Formula	Space group	System	Theory	Result	experiment
Y3Ta2N5O2	I4/mmm	at 15 GPa	HSE06	calculated lowest direct bandgap 1.310 eV	-
Ta2Si	P-3m1	(10-10) biaxial strain, ε = -1%	r2SCAN	atomic volume 17 Å³ per atom	-
C7H7MgNO6	C2/c	-	r²SCAN+rVV10	shear modulus 20.2 GPa; modulus of elasticity in tension 50.5 GPa; Poisson's ratio ν 0.25; density ρ 1.87 g/cm3; bulk modulus 22.6 GPa; Ranganathan–Ostoja-Starzewski anisotropy index 5.2	-
BaIn2Si2	Cmcm	-	r2SCAN	average volume of barium atoms by Bader partitioning 29.3 Å^3; average volume of indium atoms by Bader partitioning 28.1 Å^3; average volume of silicon atoms by Bader partitioning 25.6 Å^3	-
franklinite (ZnFe2O4)	-	-	PBE0	aggregate shear modulus 79.2 GPa; isotropic Young's modulus 208 GPa; effective isotropic Poisson ratio 0.315; elastic stiffness constant C11 261 GPa; elastic stiffness constant C12 150 GPa; elastic stiffness constant C13 150 GPa	shear modulus 62.5 GPa (single crystal, Hill average of ultrasonic elastic constants of Watanabe et al.), C11 250.5 GPa (ultrasonic phase comparison), C12 140.8 GPa (single crystal, ultrasonic)
Sc3Fe2Ge7	Cmmm	-	r2SCAN	n(Ge 4p) per atom summed over filled states 2.8; centroid of the occupied Ge 4p PDOS (E_F = 0) -3.67 eV	-
In3Ga4AlAs8	Pm	+1% biaxial strain in the (010) plane	HSE06	calculated lowest direct bandgap 0.570 eV	-
Cs2PbCo3F12	P-1	-	r²SCAN+U	density of states effective mass for electrons 11 m_0; conduction band effective density of states N_c at room temperature 9.2e+20 per cm³; energy offset of the next same-spin conduction band 0.07 eV; exchange splitting between the conduction band minima of the two spin channels 0.02 eV; m_h 9.2 m_0; hole density-of-states effective mass 6.3 m_0	-